Calculated properties

LiSrBi [F-43m]
functional: DFT-HSE06
calculated least direct gap: 1.76 eV
density: 4.74 g/cm³
energy above competing phases: 161 meV/atom

triclinic Zr2InLu3F20 [P1]
functional: DFT-r2SCAN
calculated band gap: 6.07 eV

monoclinic CuZnO4H4 [Pm]
functional: r²SCAN+rVV10
density: 3.91 g/cm³
energy above competing phases: 46 meV/atom
cohesive energy: 3.74 eV/atom

tetragonal Tc2Ti3H2 [I4/mmm]
functional: r²SCAN, from the Fermi surface
mean plasma frequency: 4.17 eV

cubic PdMg2H6 [Fm-3m]
functional: DFT-r2SCAN
net magnetic moment: 0.00 μB/atom

trigonal HfNiS2 [P3m1]
functional: DFT-r2SCAN
remark: without LO-TO splitting
highest zone-center phonon frequency: 368 cm-1

Tm4AuN3 [P63/mmc]
functional: DFT-r2SCAN
density: 11.92 g/cm³
energy above competing phases: 114 meV/atom
states at Fermi level: 0.34 per eV per atom

AgReO4 [I41/a], (001) surface, 5.8 Å film
functional: PBE0@PBE
calculated smallest direct gap: 4.650 eV

cubic AlMo3 [Pm-3m]
functional: DFT-PBE
lowest optical phonon at the zone centre (negative if imaginary): 143.0 cm⁻¹

Ti2TaC2 [P63/mmc]
functional: DFT-r2SCAN
net magnetic moment: 0.14 μB/atom

tetragonal InAlSc2N4 [I-4m2], (1,1) superlattice
functional: DFT (LDA)
mean electron effective mass: 0.46 m_e

thortveitite-type V2Cd2O7
functional: DFT-r2SCAN
density: 4.71 g/cm³
energy above competing phases: -41 meV/atom
cohesive energy: 5.02 eV/atom

Hf2Te3 [R-3]
functional: r²SCAN+rVV10
density: 8.91 g/cm³
energy above competing phases: 11 meV/atom
cohesive energy: 5.08 eV/atom
states at Fermi level: 0.37 per eV per atom

rhombohedral K5I4Br [R-3m]
functional: r²SCAN+rVV10
density: 3.15 g/cm³
energy above competing phases: 3 meV/atom
cohesive energy: 2.94 eV/atom

orthorhombic CoLiAsO4 [Imma]
functional: r²SCAN+U
formation energy: -1.70 eV/atom

hexagonal GeSiC2 [P-6m2], -2% uniaxial deformation along [1-100]
functional: PBE+D3
mean electron effective mass: 0.51 m_e

α-rhombohedral B, neutral B_{i}, 48-atom supercell
functional: DFT-r2SCAN
calculated gap between filled and empty levels: 0.000 eV

tetragonal PbBrCl [P4/nmm]
functional: r²SCAN+rVV10
density: 6.51 g/cm³
energy above competing phases: 43 meV/atom
cohesive energy: 3.20 eV/atom

BaCaTi2O6 [Amm2], on the lattice of BaSrTi2O6
functional: GW (G0W0 from PBE)
calculated band gap: 3.60 eV

ThTiSi [P4/nmm]
functional: r²SCAN+rVV10
density: 7.87 g/cm³
cohesive energy: 5.99 eV/atom
states at Fermi level: 0.823 per eV per atom

monoclinic SnMn2Se4 [C2/m]
functional: DFT-HSE06
calculated least direct gap: 0.76 eV

purple plague (AuAl2) [Fm-3m]
functional: DFT-r2SCAN
lowest optical phonon at the zone centre (negative if imaginary): 230.3 cm⁻¹
electron-phonon coupling constant λ: 0.351
electrons' mean free path at 300 K: 18.36 nm

orthorhombic Bi2Ca2Ba [Cmc21]
functional: r²SCAN+rVV10
net magnetic moment: 0.00 μB/atom

trigonal SnTaC2 [P3m1], (2,2) superlattice
functional: DFT-PBEsol
volume: 14.8 Å³/atom

hexagonal CuRh3 [P-6m2]
functional: DFT-PBEsol
density: 11.76 g/cm³
mean distance to the nearest neighbour: 2.624 Å
lattice constant a: 2.659 Å
lattice constant c: 8.582 Å
mean distance from the Rh site to its 12 nearest neighbours: 2.653 Å

cubic ReLiO4 [F-43m]
functional: DFT-PBE
density: 2.75 g/cm³
cohesive energy: 5.59 eV/atom
measured: ReLiO4 (P-1): density = 4.81 g/cm³

orthorhombic Ti2KF7 [Amm2]
functional: r²SCAN+U
formation energy: -3.58 eV/atom

Pt3Sn/Re(0001) at +1.2% strain, 150 °C
functional: VASP (RPBE)
d-band centre: -2.55 eV
lowest exchange energy with the second layer: 1.08 eV
CO adsorption energy: -0.732 eV
M-CO stretch of atop CO: 436 cm⁻¹
C-O stretch of atop CO: 2058 cm⁻¹

hexagonal WC
functional: DFT-PBE
volume: 10.5 Å³/atom
measured: volume = 10.38 Å³/atom (300 K, diffraction)

hexagonal AlGa3Ca2 [P-6m2]
functional: DFT-r2SCAN
volume: 23.1 Å³/atom

ScAuGe [P63mc]
functional: DFT-PBEsol
lattice constant a: 4.310 Å
lattice constant c: 6.786 Å
density: 9.568 g/cm³
mean distance to the nearest neighbour: 2.659 Å
shortest distance from Ge to its first shell of neighbours: 2.576 Å
longest distance from Ge to its first shell of neighbours: 3.195 Å
measured: a = 4.308 Å (Guinier powder X-ray diffraction)

tetragonal CsTaB2O6 [I41/amd]
functional: DFT-r2SCAN
density: 4.60 g/cm³
energy above competing phases: 78 meV/atom
cohesive energy: 6.52 eV/atom